NdB4 (P4/mbm, 20 atoms per cell, diffraction) by measurement -> unit-cell volume 211 Å³
Ta2Mo2O11 (R-3m, hexagonal axes, Z = 3, single crystal, X-ray diffraction) by measurement -> unit-cell volume 689 Å³